Simulation summary

formula, symmetry, case, functional, remark, result, measured
amorphous silicon lanthanum niobium aluminum oxide (Si0.43La0.24Nb0.19Al0.14O1.905), -, -, r2SCAN+rVV10, a learned potential made the glass, mass density 4.00 g/cc, -
Ruddlesden-Popper Ba2SnO4, I4/mmm, -, PBEsol, -, ρ 6.691 g/cc; ⟨dNN⟩ 2.221 Å; unit-cell edge length a 4.153 Å; cell parameter along the c axis 13.16 Å; average distance from Ba to its 8 nearest neighbors 2.841 Å, "a = 4.143 Å (neutron powder diffraction); Ba2SnO4 (I4/mmm): density = 6.4 g/cm³ (nanostructure, experimental, nanocrystalline powder, hydrostatic in toluene)"
AgCr3O8, C2/m, -, r2SCAN+U+rVV10, -, ρ 4.19 g/cc; energy relative to the most stable decomposition products 6 meV/atom, -
Cd2HgZnTe2SeS, Pmm2, -, HSE06, -, ρ 6.028 g/cc; ⟨dNN⟩ 2.596 Å; unit-cell edge length a 4.339 Å; cell length b 8.816 Å; cell parameter along the c axis 6.172 Å; average distance from Se to its 4 nearest neighbors 2.683 Å, -
Bi3Fe5O12, Ia-3d, -, r²SCAN, -, ρ 7.30 g/cc; energy relative to the most stable decomposition products 4 meV/atom; E_coh 4.75 eV atom⁻¹, -
SiTe2, I-42d, -, r²SCAN, -, ρ 4.534 g/cc; ⟨dNN⟩ 2.529 Å; unit-cell edge length a 6.473 Å; cell parameter along the c axis 9.904 Å; Te-site bond length averaged over the 2 nearest neighbours 2.529 Å, SiTe2 (phase not stated): density = 4.39 g/cm³
"amorphous Te-Ge-Si-S (30 at.% Ge, 11 at.% Si and 8 at.% S, balance Te)", -, -, r2SCAN+rVV10, a learned potential made the glass, mass density 4.822 g/cc; E-modulus 23.379 GPa; average coordination number 2.837; average nearest-neighbor bond length 2.591 Å; formation energy per atom -0.026 eV atom⁻¹, -
TaNb2AuC2S, P-6m2, -, r²SCAN, -, ρ 10.41 g/cc; energy relative to the most stable decomposition products 54 meV/atom; E_coh 6.76 eV atom⁻¹; density of states at the Fermi level 0.32 per eV per atom, -
Sr5Ca4, I4/mmm, -, r²SCAN, -, ρ 2.19 g/cc, -
MgPt3O6, Cmmm, -, r2SCAN+U, -, ρ 10.46 g/cc, -
Rb2CrTe2, Cmce, -, r2SCAN+rVV10, -, ρ 4.52 g/cc; E_coh 2.81 eV atom⁻¹; density of states at the Fermi level 0.232 per eV per atom, -
SrRh2F11, I4/mcm, -, r²SCAN, -, ρ 3.92 g/cc, -
Li2SnS3, C2/c, -, r²SCAN, -, ρ 3.47 g/cc; energy relative to the most stable decomposition products 8 meV/atom; E_coh 3.59 eV atom⁻¹, "density = 3.507 g/cm³ (monoclinic, X-ray density)"
FeO, Immm, -, r2SCAN+U, -, ρ 5.84 g/cc, "FeO (wüstite, NaCl type, Fm-3m): density = 5.7 g/cm³ (iron-deficient Fe1-xO)"
amorphous Zn58Ga32Si10 oxide, -, -, r2SCAN+rVV10, a learned potential made the glass, mass density 5.01 g/cc, -
"amorphous HfAlSiON (18.6 at.% Hf, 14.5 at.% Al, 4.1 at.% Si, 54.7 at.% O and 8.2 at.% N)", -, -, r2SCAN+rVV10, a learned potential made the glass, mass density 6.75 g/cc, -
SrCaCu, Cmcm, -, r2SCAN+rVV10, -, ρ 3.18 g/cc; energy relative to the most stable decomposition products 18 meV/atom; E_coh 2.80 eV atom⁻¹; density of states at the Fermi level 0.75 per eV per atom, -
"amorphous SiCaON (36.2 at.% Si, 4.5 at.% Ca, 24.3 at.% O and 35 at.% N)", -, -, r2SCAN+rVV10, a learned potential made the glass, mass density 2.86 g/cc, -
amorphous Nb7Si3, -, -, r²SCAN, a learned potential made the glass, mass density 7.21 g/cc, -
"amorphous Fe-Ta-B (17 at.% Ta and 12 at.% B, balance Fe)", -, -, r²SCAN, a learned potential made the glass, mass density 9.823 g/cc; average coordination number 12.365; average nearest-neighbor bond length 2.591 Å; formation energy per atom 0.065 eV atom⁻¹, -
Pt11InGe24, P2/m, -, r²SCAN, -, ρ 10.10 g/cc; energy relative to the most stable decomposition products 49 meV/atom; E_coh 4.66 eV atom⁻¹; density of states at the Fermi level 0.34 per eV per atom, -
CuInSe2, P2/m, -, r2SCAN+rVV10, -, ρ 5.72 g/cc; E_coh 3.53 eV atom⁻¹, "CuInSe2 (I-42d): cohesive energy = 3.239 eV per atom (mass spectrometry); CuInSe2 (chalcopyrite, I-42d): density = 5.77 g/cm³"
AgPtO3, Fd-3m, -, r²SCAN, -, ρ 9.22 g/cc, -
SrScSb, P4/nmm, -, PBEsol, -, ρ 4.837 g/cc; ⟨dNN⟩ 3.122 Å; unit-cell edge length a 4.525 Å; cell parameter along the c axis 8.530 Å; Sb-site bond length averaged over the 4 nearest neighbours 3.014 Å, -
BiSb2AsO6, P-1, -, r²SCAN, -, ρ 6.01 g/cc; E_coh 4.08 eV atom⁻¹, -
HfCuGe2, P4/nmm, -, r²SCAN, -, ρ 9.96 g/cc; energy relative to the most stable decomposition products -3 meV/atom; E_coh 4.92 eV atom⁻¹; density of states at the Fermi level 0.36 per eV per atom, -
"amorphous Te-Sb-Ag (33.6 at.% Sb and 3.9 at.% Ag, balance Te)", -, -, r2SCAN+rVV10, a learned potential made the glass, mass density 5.89 g/cc, -
CuZnFe4O8, F-43m, -, r2SCAN+U, -, ρ 5.32 g/cc; energy relative to the most stable decomposition products 53 meV/atom, -
amorphous zirconium magnesium oxide (Zr0.57Mg0.43O1.57), -, -, r2SCAN+rVV10, a learned potential made the glass, mass density 4.59 g/cc, -
CuSn3As5, P-1, no spin, r2SCAN+rVV10, -, ρ 5.48 g/cc; E_coh 3.35 eV atom⁻¹; density of states at the Fermi level 0.099 per eV per atom, -
Ga3NAs2, Imm2, -, r²SCAN, -, ρ 5.641 g/cc; ⟨dNN⟩ 2.134 Å; unit-cell edge length a 3.736 Å; cell length b 11.26 Å; cell parameter along the c axis 5.220 Å; mean distance between the Ga site and its first-shell neighbors 2.039 Å, -
OsC4O4, Ibam, -, r2SCAN+rVV10, -, ρ 3.684 g/cc; ⟨dNN⟩ 1.232 Å; unit-cell edge length a 6.750 Å; cell length b 13.96 Å; cell parameter along the c axis 5.782 Å; Os-site bond length averaged over the 4 nearest neighbours 1.942 Å, -